Computed values

compound & space group & case & method & remark & result & measured \\
\hline
L12 LaSn3 & Pm-3m & - & DFT-PBEsol & - & density 7.761 g/cm³; mean distance to the nearest neighbour 3.346 Å; lattice constant a 4.731 Å; mean distance from the Sn site to its 12 nearest neighbours 3.346 Å & a = 4.774 Å (quoted from Gambino et al.) \\
B2NAs & P-4m2 & at 9 GPa & DFT (LDA) & - & volume 8.9 Å³/atom & - \\
AlNO$_4$ & P2$_1$, No. 4 & - & DFT-PBEsol & - & lowest optical phonon at the zone centre (negative if imaginary) 66.20 cm⁻¹; mean electronic relative permittivity 2.735; long-wavelength refractive index (mean over directions) 1.654 & - \\
AlTaC$_2$ & R-3m, No. 166 & - & DFT-PBEsol & - & bulk modulus 261 GPa & - \\
Ca$_2$P (11-20) surface & R-3m, No. 166 & 10.4 Å film & DFT-PBE & - & surface energy 0.64 J/m2 & - \\
ordered AlP$_{0.5}$As$_{0.5}$ & P-4m2, No. 115 & - & PBE+D3(BJ) & - & hole mass (harmonic mean over directions) 0.292 m_e & - \\
Mg$_2$TiTa$_3$O$_{12}$ (110) surface & Cmm2, No. 35 & - & DFT-r2SCAN & - & surface energy 0.76 J/m2 & - \\
LiMgAs & F-43m & at 5 GPa & LDA+SOC & - & theoretical smallest direct gap 2.146 eV & - \\
Heusler Co$_2$TiGe & - & double counting: fixed, kelvin: 600 & PBEsol+DMFT at 600 K with a fixed double counting, paramagnetic & - & paramagnet's gap by DMFT 0.0 eV; mass enhancement by DMFT 1.9; electronic heat capacity coefficient γ by DMFT, per formula unit 25.4 mJ/(mol K²); paramagnet's largest lasting local moment along one axis by DMFT 0.5 μB; largest instantaneous local moment along one axis by DMFT 1.57 μB & - \\
AcAlI & P-3m1 & - & r²SCAN+rVV10 & the magnetic order is undecided & largest atomic moment 0.05 μB; magnetisation 0.02 T; size of the spin polarisation at Fermi level 40 %; lead of parallel spins over the best other order 4 meV per magnetic atom & - \\
BaGaSn & P3m1, No. 156 & - & the RPA on formation and cohesion (on PBEsol's orbitals) & from white Sn & formation energy by the RPA -0.65 eV per atom & - \\
Mg$_2$FeOsO$_6$ & R3, No. 146 & - & r²SCAN+U & - & density 6.19 g/cm³ & - \\
Al6PN5 & P31m & - & DFT-PBE & - & formation energy -1.16 eV/atom & - \\
SiGe & P-3m1 & +3% biaxial strain in the (0001) plane & DFT-PBEsol & - & bulk modulus 64 GPa & - \\
NaCa$_2$AgSb$_2$ & Pmc2$_1$, No. 26 & - & DFT-HSE06 & - & theoretical least direct gap 1.19 eV; density 4.69 g/cm³ & - \\
ordered Hg$_{0.5}$Zn$_{0.5}$S$_{0.5}$Se$_{0.5}$ & R3m, No. 160 & - & DFT-PBEsol & - & bulk modulus 60 GPa & - \\
alpha-tantalum metal & - & - & PET-OMAD-S (machine-learned potential) & - & shear modulus (Hill average) 25.75 GPa; Young's modulus (Hill average) 73.69 GPa; elastic constant C11 205.3 GPa; elastic constant C12 163.4 GPa; elastic constant C44 29.54 GPa; Poisson's ratio (Hill average) 0.431 & shear modulus 69 GPa (0 K), Young's modulus 186 GPa (wire), C11 266.7 GPa (single crystal, 300 K), C12 161.1 GPa (bcc, single crystal, 300 K, adiabatic), C44 82 GPa (single crystal, 300 K), Poisson's ratio 0.35 (body-centered cubic) \\
AlB2-type HfB2 & P6/mmm & at 16 GPa & AM05 & - & resistivity times mean free path, ρλ (along c) 22.75 10⁻¹⁶ Ω m² & - \\
CsCl-type RuGa & - & +1% biaxial strain in the (110) plane & PET-MAD-S 1.6 (machine-learned potential) & - & lowest optical phonon at the zone centre (negative if imaginary) 193.8 cm⁻¹ & - \\
YNbO$_4$ (yttrium niobate) & P-4m2, No. 115 & - & DFT-PBE & - & volume 11.6 Å³/atom & YNbO4 (C2/c): volume 12.36 Å³/atom (diffraction) \\
Li$_2$Co$_2$(SO$_4$)$_3$ & C2, No. 5 & - & r²SCAN+U & - & largest atomic moment 2.55 μB; magnetisation 0.00 T; lead of parallel spins over the best other order -1 meV per magnetic atom & - \\
beta-lithium aluminide & Fd-3m, No. 227 & -2% biaxial strain in the (111) plane & MACE-MPA-0 (machine-learned potential) & - & energy relative to the unstrained cell 5.523 meV/atom; mean in-plane stress, positive in tension -2.887 GPa & - \\
CaPb$_3$ & Pm-3m, No. 221 & - & DFT-PBEsol & - & bulk modulus 44 GPa & - \\
nickeline (nickel arsenide) & P6$_3$/mmc, No. 194 & +2% biaxial strain in the (10-10) plane, other dimensions held & DFT-PBEsol & - & lowest optical phonon at the zone centre (negative if imaginary) 100.8 cm⁻¹ & - \\
BaAg$_2$PbSe$_4$ & I222, No. 23 & - & DFT-r2SCAN & - & magnetic moment 0.00 μB/atom & - \\
Pd$_3$Se$_2$S$_4$ & P2$_1$/c, No. 14 & - & DFT-r2SCAN & - & density 5.28 g/cm³; energy above competing phases 8 meV/atom; cohesive energy 3.57 eV/atom & - \\
GeSb$_2$Se$_2$Te$_2$ & R3m, No. 160 & 2D sheet, 1 layer & rev-vdW-DF2 & - & cleavage energy 0.41 J/m2 & - \\
Zn2SiO4 & I-42d & - & DFT-r2SCAN & - & electronic permittivity by r2SCAN 3.22 & - \\
ordered Sc$_{0.5}$Al$_{0.5}$N & P-4m2, No. 115 & - & DFT-PBE & - & volume 12.5 Å³/atom & - \\
Eu$_2$SnBr$_6$ & P-3m1, No. 164 & - & r²SCAN+rVV10 & the magnetic order is undecided & magnetic moment 1.56 μB/atom & - \\
B3 beryllium telluride & - & +2.25% biaxial strain in the (001) plane, other dimensions held & HSE06@PBE & - & theoretical band gap 2.51 eV & unstrained BeTe (zincblende, F-43m): band gap 2.7 eV \\
hexagonal delafossite copper scandium oxide & - & - & PET-OMAD-S (machine-learned potential) & - & shear modulus (Hill average) 30.48 GPa; Young's modulus (Hill average) 85.38 GPa; elastic constant C11 202.3 GPa; elastic constant C12 77.66 GPa; elastic constant C13 103.0 GPa; elastic constant C33 378.6 GPa & - \\